rhombohedral Ca2I2Se (space group R-3m, No. 166) by rev-vdW-DF2 → average volume per atom 33.5 Å³/atom
triclinic Ca15Zn4BeO20 (calcium zinc beryllium oxide) (space group P1, No. 1) by r2SCANh → average volume per atom 12.9 Å³/atom
tetragonal intermetallic VRh6In (space group P4/mmm, No. 123) by r2SCAN → average volume per atom 14.3 Å³/atom
tetragonal PaPuS4 (protactinium plutonium sulfide) (space group P4/mmm, No. 123) by r2SCAN → average volume per atom 23.0 Å³/atom
orthorhombic intermetallic V12ZnGa3 (space group Pmmm, No. 47) by r2SCAN → average volume per atom 13.5 Å³/atom
LaAg2InO4 (space group P-3m1) by SevenNet-0 (machine-learned potential) → average volume per atom 17.7 Å³/atom
orthorhombic TaW2MoSi8 (tantalum tungsten molybdenum silicide) (space group Cmmm, No. 65) by LDA → average volume per atom 13.4 Å³/atom
Ge2NbF9 (space group P-3c1) by r2SCAN+rVV10 → average volume per atom 15.2 Å³/atom
orthorhombic Sr4Ni3Sb (strontium nickel antimonide) (space group Pmm2, No. 25) by MACE-MPA-0 (machine-learned potential) → average volume per atom 28.5 Å³/atom
rhombohedral P3SSc8Te3 (space group R-3m, No. 166) by r2SCAN → average volume per atom 22.4 Å³/atom
tetragonal intermetallic Sc2Co (space group I4/mcm, No. 140) by revPBE+D3 → average volume per atom 17.6 Å³/atom [measured: volume = 19.04 Å³/atom (diffraction)]
monoclinic C2Si2Ti3V (space group Pm, No. 6) by optB88-vdW → average volume per atom 12.8 Å³/atom